Calculated properties

Task: estimate the HSE06+D3(BJ) result for C12H10Cl2HgN2O4 (space group P-1).
Answer: volume 11.2 Å³ per atom
As measured, it has a volume of 11.63 Å³/atom (298 K, diffraction).

Q: What does r²SCAN+SOC give for electrons in WP2 (space group Cmc21) (remark: The undoped crystal's own electrons and holes change the coefficient by 10 μV/K or more up to 10²¹ per cm³ at 300 K, up to 10²¹ at 600 K and up to 10²¹ at 900 K, and the second set's often at heavier doping and lower temperature too. Those values, of which some even have their sign reversed, hang on the overlap, and on giving electrons and holes the same relaxation time. r2SCAN can close a real gap. HSE06 gives these bands no gap)?
A: The Seebeck coefficient at 900 K (doping 1e+18 per cm³) is 0 μV/K, the Seebeck coefficient at 900 K (doping 1e+19 per cm³) is 0 μV/K, the Seebeck coefficient at 900 K (doping 1e+20 per cm³) is -1 μV/K and the Seebeck coefficient at 900 K (doping 1e+21 per cm³) is -7 μV/K.

Q: What does DFT-r2SCAN give for the Mn-Ru-Al compound Mn3Ru4Al (space group Pmmm)?
A: The magnetisation is 0.36 T and the spin polarisation at Fermi level is 9 %.

Q: What does HSE06+SOC give for n-type conduction in BiP3O9 (space group C2221)?
A: The Seebeck coefficient at 600 K (doping 1e+18 per cm³) is -745 μV/K, the Seebeck coefficient at 600 K (doping 1e+19 per cm³) is -547 μV/K, the Seebeck coefficient at 600 K (doping 1e+20 per cm³) is -349 μV/K and the Seebeck coefficient at 600 K (doping 1e+21 per cm³) is -158 μV/K.

Task: estimate the r²SCAN+rVV10 result for amorphous Ga7Te78Se15 (remark: a learned potential made the glass; this method failed its lab check; its conductivities tend to be low).
Answer: Allen-Feldman thermal conductivity (100 K) 0.130 W/(m K), Allen-Feldman thermal conductivity (150 K) 0.135 W/(m K), Allen-Feldman thermal conductivity (200 K) 0.136 W/(m K), Allen-Feldman thermal conductivity (250 K) 0.137 W/(m K), Allen-Feldman thermal conductivity (400 K) 0.138 W/(m K) and Allen-Feldman thermal conductivity (500 K) 0.138 W/(m K)

Task: estimate the DFT-r2SCAN result for MnPd4PtP (manganese palladium platinum phosphide) (space group P4/mmm).
Answer: absorption of a small sphere in water (400 to 700 nm) 14 μm²/μm³ and absorption of a small sphere in water (700 to 1350 nm) 4.6 μm²/μm³

Q: What does DFT-r2SCAN give for ScNiPtZn (space group I-4m2)?
A: The states at the Fermi level is 0.33 per eV per atom.

Task: estimate the r²SCAN+rVV10 result for C12H10CdN2O8 (space group P2/c).
Answer: bulk over shear modulus 2.42, longitudinal sound speed 4.19 km/s, transverse sound speed 2.16 km/s, mean sound speed 2.42 km/s, Debye temperature 339 K and minimum lattice thermal conductivity 1.0 W/(m K)

Q: What does r²SCAN+rVV10 give for the Sr-Ag-Bi compound Sr5Ag2Bi5 (space group C2/m)?
A: The resistivity times mean free path along worst axis is 142 ×10⁻¹⁶ Ω m².

Q: What does DFT-r2SCAN give for GaZrSbO6 (space group P42nm)?
A: The quadrupole coupling size (Zr) is 33.3 MHz, the highest NQR line (Zr) is 9.81 MHz, the field gradient Vzz (Sb) is -4.27 ×10²¹ V/m², the field gradient's asymmetry (Sb) is 0.12, the quadrupole coupling size (Sb) is 56.1 MHz and the highest NQR line (Sb) is 16.8 MHz.

Task: estimate the PBEsol+DMFT result for the Pd-Ni-Au compound Pd9Ni2Au (space group P4/mmm).
Answer: largest lasting moment of a d shell in the paramagnet 0.837 μB and largest instantaneous moment of a d shell 1.054 μB

Task: estimate the DFT-r2SCAN result for the Nb-Rh-Ir compound Nb12Rh3Ir (space group Pmmm) (remark: metallic, and in good metals electrons carry most of the heat).
Answer: bulk over shear modulus 2.22, longitudinal sound speed 5.96 km/s, transverse sound speed 3.16 km/s, mean sound speed 3.53 km/s, Debye temperature 409 K and minimum lattice thermal conductivity 1.0 W/(m K)

Q: What does DFT-HSE06 give for a Li-on-Sr substitution in double perovskite NbInSr2O6 (space group P21/c)?
A: The transition level above valence band (+1/-1) is 0.98 eV and the transition level below conduction band (+1/-1) is 4.29 eV.

Q: What does DFT-r2SCAN give for Pb18InTi8Zr24C16As (space group P3m1)?
A: The volume is 18.8 Å³ per atom.

Task: estimate the r²SCAN+D4 result for ordered Cd0.75Zn0.25S (space group R3m).
Answer: mean electronic relative permittivity 5.510 and long-wavelength refractive index (mean over directions) 2.347

Q: What does DFT-r2SCAN give for Ti2IrZn5 (space group Pbam)?
A: The interband ε2 (3 eV) is 12 and the interband ε2 (5 eV) is 11.

Task: estimate the r²SCAN shifted to the HSE06 gap+SOC result for PbTlBr2Cl (space group Cmcm).
Answer: refractive index at long wavelengths 2.25, electronic permittivity 5.06, refractive index at 589 nm 2.40, birefringence at long wavelengths 0.137, birefringence at 589 nm 0.183 and Abbe number 10

Q: What does r²SCAN+rVV10 give for Ca5MgSe6 (calcium magnesium selenide) (space group C2/m)?
A: The elastic constant (C11) is 103 GPa, the elastic constant (C12) is 28.9 GPa, the elastic constant (C13) is 34.8 GPa, the elastic constant (C22) is 103 GPa, the elastic constant (C23) is 34.6 GPa and the elastic constant (C33) is 97.5 GPa.

Task: estimate the DFT-r2SCAN result for RbTh2P3O12 (space group C2/c).
Answer: energy above hull 0.0 meV/atom, cohesive energy 6.30 eV/atom, density 5.64 g/cm³ and formation energy with spin-orbit coupling -3.139 eV/atom
As measured, RbTh2P3O12 (monoclinic, Cc) has a density of 5.804 g/cm³ (X-ray diffraction).

Q: What does RPA+ on HSE06's orbitals give for interstitial Ag (Ag_i) diffusion in InP (indium phosphide) (zinc-blende, 1+ charge state)?
A: The migration barrier (in all three dimensions) is 0.44 eV.

Q: What does DFT-r2SCAN give for Mo–Y–Ti metallic glass (60 at.% Mo, 24 at.% Y and 16 at.% Ti) (remark: a learned potential made the glass; this method failed its lab check)?
A: The total thermal conductivity at 300 K is 5.48 W/(m K), the electronic thermal conductivity at 300 K is 4.89 W/(m K) and the vibrational thermal conductivity at 300 K is 0.59 W/(m K).

Q: What does r²SCAN+U give for Cu3MgO4 (copper magnesium oxide) (space group P42/m)?
A: The largest atomic moment is 0.60 μB, the magnetisation is 0.00 T and the lead of parallel spins over the best other order is -71 meV per magnetic atom.

Task: estimate the Boltzmann equation in PET-OMat, on a structure that the potential relaxed and DFT didn't result for KFePtO4 (potassium iron platinum oxide) (space group P2/m) (temperature: 300).
Answer: mean lattice thermal conductivity at 300 K by the Boltzmann equation in a learned potential 8.86 W/(m K), lattice thermal conductivity in its best direction at 300 K by the Boltzmann equation in a learned potential 16.75 W/(m K), lattice thermal conductivity in its worst direction at 300 K by the Boltzmann equation in a learned potential 2.12 W/(m K), ratio of the best direction's lattice thermal conductivity to the worst's at 300 K by the Boltzmann equation in a learned potential 7.89, mean lattice thermal conductivity with one isotope of each element at 300 K by the Boltzmann equation in a learned potential 8.93 W/(m K) and mean width of the phonons, as a share of their frequency, at 300 K by the Boltzmann equation in a learned potential 2.02 %

Task: estimate the DFT-r2SCAN result for BaLaO2 (space group I41/amd).
Answer: least plasma energy over polarisations 4.47 eV, ratio of the second-greatest to the greatest of the three principal plasma energies 1, share of sunlight that a flat surface absorbs 40 %, transmittance of daylight through a film 10 nm thick 86 %, plasmonic quality −ε1/ε2 at 633 nm 1.35 and reflectance at 633 nm 53 %